The ionization energy of C is 11.26 eV.

In the gas phase, Si has an ionization energy of 8.15 eV as a free atom.

In the gas phase, Ne has an ionization energy of 21.56 eV as a free atom.

The ionization energy of Bk is 6.20 eV.

The ionization energy of Ac is 5.38 eV.

What is the ionization energy of Cf? It is 6.28 eV.